Compound & Symmetry & System & Functional & Remark & Result & lab value \\
\hline
Zr3Nb6Ge2C7 & P-3m1 & - & r2SCAN & - & atomic volume 13.2 Å^3/atom & - \\
FeVO3(OH) & P2_1/c, monoclinic & - & r2SCAN+U & - & spin polarisation of the current along its most favourable direction 0.0 %; maximum altermagnetic splitting ΔE_max 0.00 eV; average altermagnetic spin splitting 0.000 eV; stabilization energy of the best altermagnetic state over the best non-altermagnetic state -18.5 meV per magnetic atom & - \\
ThGeO4 & P-43m, cubic & - & r2SCAN, of the electrons alone, at long wavelengths & - & RI 1.913; optical anisotropy Δn 0.000 & ThGeO4 (I41/amd): refractive index = 1.954 (at 589 nm, along c, polarizing microscope) \\
KNa3FeH6 & R-3m, rhombohedral & - & r2SCAN & - & magnetic moment 0.00 μB per atom & - \\
NaCu3Se2 & R3m, rhombohedral & - & HSE06 & - & magnetic moment 0.00 μB per atom & - \\
Ca4AsPO & I4mm, tetragonal & superlattice with 3/3 periodicity & PBEsol & - & electron effective mass 0.28 mₑ & - \\
Ba2FeP2 & Ibam & - & r2SCAN & the magnetic order is undecided & magnetic moment 0.00 μB per atom & - \\
B3 BeTe & - & (001)-plane biaxial strain: -0.8% & GW (G0W0@PBE) & - & theoretical bandgap 2.67 eV & unstrained BeTe (zinc blende, F-43m): band gap = 2.8 eV (300 K, indirect, optical reflection) \\